CoIn3 (P42/mnm, Z = 4, single crystal, single-crystal XRD) | measured | conventional cell volume 330.6 Å³, or 20.66 Å³ per atom
NpO2F2 (hexagonal, R-3m, hexagonal axes, 15 atoms per cell) | measured | conventional cell volume 237.5 Å³, or 15.83 Å³ per atom